With r2SCAN with HSE06 band edges, we obtain for a P-on-Se antisite defect in Ga4 Hg1 P4 Se1 (R3m) (at the defect's most favorable μ limit) a midgap formation energy of 0.38 eV.
With r2SCAN+rVV10, we obtain for CmTeCl (P4/nmm) (at 300 K) a 50% quantile of the κL-weighted phonon frequency distribution for a 100 nm grain size of 71 cm⁻¹ and a 90% quantile of the κL-weighted phonon frequency distribution for a 100 nm grain size of 206 cm⁻¹.
With r2SCAN+rVV10, we obtain for Cs1 Te8 Ti5 (C2/m) a ħω_p of 0.97 eV, a square root of the mean-square Fermi velocity of 1.65 ×10⁵ m/s, a figure of merit ρ0λ of 94.0 ×10⁻¹⁶ Ω m², a lowest free-carrier plasma energy of 0.71 eV, a max. plasma freq. of 1.31 eV and a resistivity–mean free path product along the best axis of 55.3 ×10⁻¹⁶ Ω m².
Calculations on a Zn vacancy in Ag1 In1 Te3 Zn1 (Cm) with r2SCAN+rVV10 with HSE06 band edges (remark: further charges may be stable) yield an unpaired electron count at charge -1 of 1 and an unpaired electron count at charge -2 of 0.00.
Calculations on La2 O5 Re1 (I4/m) (T = 600 K) with DFT (r2SCAN) yield a frequency at 50% cumulative lattice thermal conductivity of 48 cm⁻¹ and a frequency at 90% cumulative lattice thermal conductivity of 156 cm⁻¹.
Calculations on N4 O1 Ti5 (Immm) with DFT (r2SCAN) yield a PDOS(EF) of titanium 3d orbitals per eV per atom of Ti of 0.87, a PDOS(EF) of oxygen 2p orbitals per eV per atom of O of 0.12 and a PDOS(EF) of nitrogen 2p orbitals per eV per atom of N of 0.11.
With DFT (r2SCAN), we obtain for the niobium 3d core state in NbRuSb half-Heusler (reference: niobium, in space group 229) a binding energy EB (E_VBM = 0) of 203.51 eV, a shift in binding energy of 1.21 eV, a core-level shift excluding final-state screening of 0.99 eV and a final-state screening contribution to the chemical shift of 0.22 eV.
Calculations on Mn3Rh2Se8 (C2/m) with DFT (r2SCAN) yield an energy above hull (E_hull) of 73 meV/atom, an energy of cohesion of 3.75 eV per atom and a mass per unit volume of 5.89 g cm⁻³.
Calculations on Ge1 S3 Zn1 (R-3) with DFT (PBEsol) yield a mean atomic volume of 19.0 A^3/atom.
Calculations on amorphous GeSbSe (atomic ratio Ge:Sb:Se = 31:14:55) with r2SCAN+rVV10 (remark: a learned potential made the glass) yield a high-frequency dielectric constant of 11.3 and a static relative permittivity of 25.2.
With SCAN, we obtain for Ga2 Pt1 Si1 Sr1 (I4mm) a D(E) averaged from about 0.2 eV below to about 0.2 eV above EF of 0.372 states/eV per atom.
Calculations on Na2USnCl8 (P2/m) with r2SCAN+U yield an electron effective mass mn* (density of states) of 17 m_e, a conduction band effective density of states Nc at 300 K of 1.8e+21 cm⁻³, an energy offset of the next same-spin conduction band of 0.43 eV, an exchange splitting between the conduction band minima of the two spin channels of 1.05 eV, a hole effective mass of 0.89 m_e and a m*_DOS,h of 2.3 m_e.
Calculations on p-type carriers in C6H4Cu2N4S2 (P21/c) with HSE06 with spin–orbit coupling yield a peak relaxation-time-normalized power factor at 300 K of 11 ×10¹⁰ W/(m K² s), a peak relaxation-time-normalized power factor at 600 K of 30 ×10¹⁰ W/(m K² s) and a peak relaxation-time-normalized power factor at 900 K of 43 ×10¹⁰ W/(m K² s).
With r2SCAN+rVV10 with HSE06 band edges, we obtain for a Sn-on-Zr antisite defect in Se8 Sn2 Zr3 (C2/m) (at (0, 0, 0), Wyckoff 2a) (remark: further charges may be stable) a zero-phonon line for hole capture in charge state -2 of 0.57 eV, a relaxation energy for hole capture in charge state -2 of 0.29 eV, a mean phonon energy ħω for hole capture at q = -2 of 16 meV, a lower-bound estimate of the Huang–Rhys parameter S for hole trapping in charge state -2 of 18.2 and a classical hole capture barrier from the configuration coordinate diagram (initial charge -2) of 0.06 eV.
Calculations on the (101) surface of Sr5InGe2 (I4/mcm) (ending in half a plane of Sr over half a plane of In, half a plane of Sr and Ge) with DFT (r2SCAN) yield a direction-averaged surface stress (tensile positive) of 0.1 N/m.
Calculations on Cr1 Cu1 Se2 (R3m) with DFT (r2SCAN) yield a modulus of the chromium nuclear quadrupole coupling e²Qq/h of 0.087 MHz and a highest zero-field quadrupole resonance frequency of the Cr nuclei of 0.043 MHz.
Calculations on Be1 Ca2 Ge2 O7 (P-421m) with DFT (r2SCAN) yield a root mean square atomic displacement (Ca, ∥ c, 298 K) of 0.098 Å, a root-mean-square displacement of calcium perpendicular to the c axis at 298 K of 0.113 Å, a root mean square atomic displacement (Be, ∥ c, 298 K) of 0.094 Å, a root-mean-square displacement of beryllium perpendicular to the c axis at 298 K of 0.094 Å, a root mean square atomic displacement (Ge, ∥ c, 298 K) of 0.069 Å and a root-mean-square displacement of germanium perpendicular to the c axis at 298 K of 0.081 Å.
With DFT (r2SCAN), we obtain for Y3Mo2N6 (I4/mmm) an Y 4d orbital occupancy per atom of 1.4, an occupied Y 4d band centre relative to EF of -4.12 eV, a Mo 4d orbital occupancy per atom of 4.0, an occupied Mo 4d band centre relative to EF of -5.01 eV, a N 2p orbital occupancy per atom of 4.1 and an occupied N 2p band centre relative to EF of -4.47 eV.
With r2SCAN+rVV10, we obtain for the (001) facet of C8H8CoN4O2S2 (P21/c) (outermost layer HO, subsurface H) an outward displacement of the outermost H atoms relative to the slab centre of 0.07 Å and an outward displacement of the outermost O atoms relative to the slab centre of 0.10 Å.
With hybrid DFT (HSE06), we obtain for Cu1 La2 O6 Ru1 (C2/m) an electronic part of the relative permittivity (εel) of 5.69, an index of refraction of 2.39, a refractive index anisotropy (Δn) of 0.163, a normal-incidence reflectance below the band gap of 0.167 and an αe of 18.2 Å³ per formula unit.
With r2SCAN+rVV10, we obtain for Sc5SnBi4 (I4/m) a ΔEf of -0.78 eV per atom.
Calculations on Pd3 Sn1 (Pmmn) with DFT (PBEsol) yield a mean atomic volume of 15.7 A^3/atom. When Pd3 Sn1 (Pm-3m) is measured, the volume is 15.61 Å³/atom (diffraction).
Calculations on Ag3 Ba2 Li1 Sb4 (P-4m2) with r2SCAN+rVV10 yield a Ba 5p orbital occupancy per atom of 6.0, an occupied Ba 5p band centre relative to EF of -13.61 eV, an Ag 4d orbital occupancy per atom of 9.8, an occupied Ag 4d band centre relative to EF of -4.86 eV, a Sb 5s orbital occupancy per atom of 1.8 and an occupied Sb 5s band centre relative to EF of -9.07 eV.
Calculations on the (10-10) facet of Ba3 Ga2 O8 Zr1 (P-3m1) (outermost layer BaGaO2, subsurface 2 O) with DFT (r2SCAN) yield a depth of empty surface states below the conduction band minimum of 0.47 eV and a direction-averaged surface stress (tensile positive) of 2.2 N/m.
Calculations on Ag1 Au1 F3 (P21/c) with r2SCAN shifted to the HSE06 gap yield a calculated offset of the absorption onset above the band gap of 0.19 eV, a direct absorption edge (α = 10 μm⁻¹) of 2.39 eV, an absorption coefficient at 589 nm from direct transitions of 0.00 per μm and an ideal PCE at 0.5 μm absorber thickness (direct transitions only) of 15.8 %.
Calculations on C12H8Cl2N4Ni (Fdd2) with r2SCAN+rVV10 yield a ⟨V_Bader⟩(Ni) of 9.7 Å3, a ⟨V_Bader⟩(C) of 10.2 Å3, a ⟨V_Bader⟩(N) of 17.1 Å3, a ⟨V_Bader⟩(H) of 5.8 Å3 and a ⟨V_Bader⟩(Cl) of 27.9 Å3.
With DFT (r2SCAN), we obtain for As2 In2 O7 Sr1 (R32) an energy above hull (E_hull) of 146 meV/atom, an energy of cohesion of 4.46 eV per atom and a mass per unit volume of 4.26 g cm⁻³.
With r2SCAN+DMFT at 600 K, we obtain for N2 Ti1 V1 (I41/amd) (double counting: following, bands: r2scan, kelvin: 600) a percentage of magnetic-ion-derived states at the poorer edge of the DMFT gap Eg, reported as 0 if Eg is zero or set by a wide band of 0.00 %.
With DFT (r2SCAN), we obtain for the (10-10) facet of B1 Si2 Ti6 (P-62m) (outermost layer Ti, subsurface Si) a workfunction of 4.04 eV.
With r2SCAN+rVV10, we obtain for I-43d Bi4Si3O12(100) on P63mc BeO(11-20) an ideal work of separation (W_sep) of 0.82 J m-2, a shortest interfacial contact distance of 1.58 Å and an interfacial dipole of -0.64 eV.
With r2SCAN with spin–orbit coupling, we obtain for Cs1 O4 Rb1 Sb2 (C2) a hole-band spin splitting of 0.00 meV and a spin-orbit-induced spin splitting in the conduction band of 11 meV.
Calculations on Cs3Cr2I9 (R-3c) with hybrid DFT (HSE06) yield a size of the largest magnetic moment inside any chromium atomic sphere of 3.17 μ_B.